Calculated properties

crystal	space group	experiment	functional	optical dielectric constant calculated with r2SCAN
wolframite-type zinc tungstate	-	-	DFT-r2SCAN	4.80
HgSiF6 (mercury(II) hexafluorosilicate)	R-3	-	DFT-r2SCAN	2.38
tetragonal lead titanate	P4mm	electronic permittivity = 6.25	DFT-r2SCAN	5.94
Rb2SeCl4	P4/mmm	-	DFT-r2SCAN	2.84
Ca2TiO4	P42/ncm	-	DFT-r2SCAN	4.56
α-lithium gallate	R-3m	LiGaO2 (Pna21): electronic permittivity = 2.93 (along b, by spectroscopic ellipsometry)	DFT-r2SCAN	3.46
NaAlO2 (sodium aluminate)	Fd-3m	-	DFT-r2SCAN	2.87
WTaNaO6	Ima2	-	DFT-r2SCAN	4.06
ordered Rb0.5Na0.5Cu3S2	Cmcm	-	DFT-r2SCAN	7.60
Ca4MgSi2N6	C2/m	-	DFT-r2SCAN	4.69
BaCl2 (barium chloride)	P-62m	-	DFT-r2SCAN	3.08
CsNbWO6	Cc	-	DFT-r2SCAN	4.65
SiF4 (silicon tetrafluoride)	I-43m	-	DFT-r2SCAN	1.67